Calculated properties

[HSE06] rhombohedral Ba3Sn2O6 (space group R3c): calculated smallest direct gap = 3.29 eV, calculated density = 6.24 g/cm3, energy above the convex hull of competing phases = 123 meV per atom
[HSE06] hexagonal ZnO (space group P6_3mc): calculated smallest direct gap = 2.43 eV, calculated electronic band gap Eg with SOC included = 2.41 eV [measured: ZnO (phase not stated): band gap 3.2 eV (near room temperature); ZnO (wurtzite, P63mc): band gap 3.4 eV (300 K)]
[HSE06] rhombohedral RbNa2AcBr6 (space group R3): calculated smallest direct gap = 5.62 eV, calculated electronic band gap Eg with SOC included = 5.44 eV, calculated direct gap Eg,dir with spin-orbit coupling included = 5.44 eV
[HSE06] monoclinic YScO2(O2) (space group C2/m): calculated smallest direct gap = 5.44 eV, calculated electronic band gap Eg with SOC included = 5.28 eV, calculated density = 4.69 g/cm3, energy above the convex hull of competing phases = 93 meV per atom
[HSE06] Cu2Al2TeSe3 (space group C2): calculated smallest direct gap = 2.12 eV, calculated electronic band gap Eg with SOC included = 2.03 eV, calculated density = 4.86 g/cm3, energy above the convex hull of competing phases = 15 meV per atom
[HSE06] cubic Gd3Ga5O12 (space group Ia-3d): calculated smallest direct gap = 5.17 eV, calculated electronic band gap Eg with SOC included = 5.14 eV [measured: band gap 5.7 eV (garnet, 298 K)]
[HSE06] triclinic C26H18Mn4N20O10 (space group P-1): calculated smallest direct gap = 0.41 eV
[HSE06] monoclinic LiMnMoO4F (space group C2/c): calculated smallest direct gap = 3.30 eV, calculated electronic band gap Eg with SOC included = 3.28 eV
[HSE06] Ba2YPaO6 (space group C2/m): calculated smallest direct gap = 5.51 eV, calculated electronic band gap Eg with SOC included = 5.20 eV, calculated direct gap Eg,dir with spin-orbit coupling included = 5.27 eV
[HSE06] orthorhombic Sr3CdO4 (space group Cmmm): calculated smallest direct gap = 3.73 eV
[HSE06] trigonal LiSrAlF6 (space group P-31c): calculated smallest direct gap = 9.79 eV, calculated electronic band gap Eg with SOC included = 9.75 eV [measured: optical gap 10.4 eV (optical absorption edge)]
[HSE06] orthorhombic RhBO3 (space group Pnma): calculated smallest direct gap = 2.66 eV
[HSE06] monoclinic K2Sr3Br8 (space group C2/m): calculated smallest direct gap = 5.72 eV
[HSE06] orthorhombic KNiUSe3 (space group Cmcm): calculated smallest direct gap = 1.54 eV
[HSEsol] Pb2V2O5(SeO3)2 (space group P-1): calculated smallest direct gap = 3.77 eV
[r2SCAN] tetragonal TaVO4 (space group I4_1md): calculated smallest direct gap = 0.60 eV
[HSE06] monoclinic GeAs: calculated smallest direct gap = 0.95 eV, calculated electronic band gap Eg with SOC included = 0.94 eV [measured: band gap 0.8 eV (monoclinic layered, single crystal, 77 K, scanning tunnelling spectroscopy)]
[r2SCAN] monoclinic Ag3SCl (space group P2_1): calculated smallest direct gap = 0.98 eV
[r2SCAN] Nowotny–Juza LiZnP: calculated smallest direct gap = 2.17 eV
[HSE06] monoclinic KCuSbBr6 (space group C2): calculated smallest direct gap = 1.48 eV, calculated electronic band gap Eg with SOC included = 1.34 eV
[r2SCAN+U] tetragonal CoGaTeO6 (space group P4_2nm): calculated smallest direct gap = 1.97 eV, calculated electronic band gap Eg with SOC included = 1.98 eV, calculated direct gap Eg,dir with spin-orbit coupling included = 1.98 eV
[HSE06] simonite (TlHgAs3S6): calculated smallest direct gap = 2.43 eV, calculated electronic band gap Eg with SOC included = 2.34 eV, calculated direct gap Eg,dir with spin-orbit coupling included = 2.38 eV
[HSE06] trigonal Rb3NpTi2O8 (space group P-3m1): calculated smallest direct gap = 2.80 eV
[r2SCAN+rVV10] triclinic Cs13Nb2In6As10 (space group P-1): calculated smallest direct gap = 0.51 eV
[HSE06] monoclinic C6H8N4O4 (space group Cc): calculated smallest direct gap = 3.83 eV, calculated electronic band gap Eg with SOC included = 3.77 eV
[GW (G₀W₀@r2SCAN)] tetragonal Sc2WO6 (space group P4_2/mnm): calculated smallest direct gap = 4.20 eV, Z factor at the valence band edge = 0.74, Z factor at the conduction band edge = 0.78, calculated electronic band gap Eg with SOC included = 4.10 eV, calculated direct gap Eg,dir with spin-orbit coupling included = 4.10 eV
[HSE06] triclinic C15H13IN2OS (space group P-1): calculated smallest direct gap = 3.19 eV, calculated electronic band gap Eg with SOC included = 3.03 eV, calculated direct gap Eg,dir with spin-orbit coupling included = 3.17 eV
[HSE06] orthorhombic KLuFeO3 (space group Cmcm): calculated smallest direct gap = 2.59 eV
[r2SCAN+rVV10] triclinic C28H36S2 (space group P-1): calculated smallest direct gap = 2.80 eV
[r2SCAN] monoclinic Ga2TeS2 (space group Cc): calculated smallest direct gap = 0.98 eV, calculated electronic band gap Eg with SOC included = 0.92 eV
[HSE06] monoclinic Sr2TmSbO6 (space group P2_1/c) (remark: 4f levels left out): calculated smallest direct gap = 5.76 eV, calculated electronic band gap Eg with SOC included = 5.69 eV, calculated direct gap Eg,dir with spin-orbit coupling included = 5.76 eV
[r2SCAN] YZnGaO4 (space group C2/c): calculated smallest direct gap = 3.11 eV